Computed values

According to r2SCAN meta-GGA, Nb5N6 (P63/mcm) has a magnetic moment of 0.0 μB/atom.

According to DD-r2SCANH with spin-orbit coupling, CdHSI (Pmn2₁) has an E_g^dir − E_g (DD-r2SCANH) of 0.13 eV.

According to r2SCAN+U+rVV10, NaMnF₄ (P2₁/c) (remark: the magnetic order is undecided) has a largest local moment of 3.27 Bohr magnetons, a volume magnetization μ_0M of 0.62 T and an E(lowest non-FM order) − E(FM) of 0.0 meV per magnetic atom. Experimentally, it has an ordered moment of 3.5 μB (for Mn, 4 K, neutron powder diffraction).

According to r2SCAN+rVV10, CsTaTe₃ (C222₁) has a volume of 36 Å³ per atom.

At the DFT-LDA level, zincblende CdSe shows a computed electronic band gap of 0.4 eV. As measured, it has a band gap of 1.71 eV (zinc blende).

According to DFT (PBEsol), AlB2-type MgB₂ ((112̄0) biaxial strain, ε = -1.6%) has an ε_zz (z normal to the (112̄0) plane) of 0.327 %.

At the WC level, TiWRuC (P6̄m2) shows a mean density of states in a window of roughly ±0.2 eV centred on E_F of 0.533 states/eV per atom.

At the HSE06 hybrid DFT level, Bi₂Hf₅S₁₃ (R3̄m) shows a computed smallest valence-to-conduction band separation at the same k-point of 1.82 eV.